When PaSr2Tl3S6 (No. 12) is calculated with r2SCAN+rVV10, the elastic constant (C11) is 76.0 GPa, the elastic constant (C12) is 24.2 GPa, the elastic constant (C13) is 29.8 GPa, the elastic constant (C22) is 72.4 GPa, the elastic constant (C23) is 26.3 GPa and the elastic constant (C33) is 65.7 GPa.
We ran r2SCAN on Cu3Sr2O4Cl2 (No. 139) and found that its net moment is 0.1 μB per atom.
We ran r2SCAN shifted to the HSE06 gap on HfCoTlS3 (No. 11) and found that its calculated onset above band gap is 0.08 eV, its onset of direct absorption at 10 per μm is 1.95 eV, its direct absorption at 589 nm is 6.5 per μm and its efficiency of an ideal solar cell 0.5 μm thick by direct absorption is 30.3 %.
When a Pd antisite on the Te site (PdTe) in PdBaTeO6 (No. 149) is calculated with r2SCAN with HSE06 band edges, the emission width at 300 K (hole capture at charge -1) is 0.39 eV.
When Sn5Ba9Br16 (No. 166) is calculated with r2SCAN, the net moment is 0.0 μB per atom.
We ran r2SCAN on orthorhombic yttrium(III) fluoride (No. 62) and found that its mean phonon frequency (Y) is 197 cm-1 and its mean phonon frequency (F) is 300 cm-1.
We ran r2SCAN on SnPtNb14 (No. 65) and found that its electrons per atom (filled shells, Nb 4d) is 4.2, its band centre from the Fermi level (filled shells, Nb 4d) is -1.78 eV, its electrons per atom (filled shells, Pt 5d) is 8.8, its band centre from the Fermi level (filled shells, Pt 5d) is -4.06 eV, its electrons per atom (filled shells, Sn 5s) is 1.2 and its band centre from the Fermi level (filled shells, Sn 5s) is -8.46 eV.
We ran r2SCAN+rVV10 with HSE06 band edges on Bi4Ge3O12(110) covered by Ir(110) (remark: this method failed a lab check: a barrier's change between two metals on one substrate) and found that its hole barrier is 2.32 eV.
When BaNb2O6 (barium metaniobate) (No. 12) is calculated with PBEsol, the mean electron mass is 1.03 electron masses.
When CuCsSb2Cl8 (No. 2) is calculated with r2SCAN+rVV10, the electrons per atom (filled shells, Sb 5p) is 2.1, the electrons per atom (filled shells, Cl 3p) is 5.5 and the band centre from the valence band top (filled shells, Cl 3p) is -3.38 eV.
We ran r2SCAN on Cu5ZnGa2 (I4/mmm) and found that its bulk modulus is 139 GPa.
We ran PBEsol on ordered TaRhGa0.5Al0.5 (No. 187) and found that its bulk modulus is 212 GPa.
When electron transport in CdCu2GeSe2S2 (No. 42) is calculated with HSE06 + SOC, the highest power factor over relaxation time (with a coefficient of at least 100 microvolt per K, 300 K) is 1.5 ×10¹⁰ W/(m K² s), the highest power factor over relaxation time (with a coefficient of at least 100 microvolt per K, 600 K) is 4.1 ×10¹⁰ W/(m K² s) and the highest power factor over relaxation time (with a coefficient of at least 100 microvolt per K, 900 K) is 11 ×10¹⁰ W/(m K² s).
When C4H6I2N2Zn (Cmcm) at ambient pressure is measured, the volume is 17.37 Å³/atom (220 K, diffraction). We ran LDA on C4H6I2N2Zn (Cmcm) (at 4 GPa) and found that its volume is 13 Å³ per atom.
When NpMnKO6 (No. 149) is calculated with r2SCAN+U, the energy of formation is -2.2 eV per atom.
When the As-As pair (AsGa–AsGa) in zinc blende gallium monoarsenide is calculated with HSE06 (remark: the host may rearrange around As_Ga–As_Ga(0)), the binding energy (positive if they attract) (As_Ga(0) + As_Ga(0) → As_Ga–As_Ga(0)) is 0.36 eV.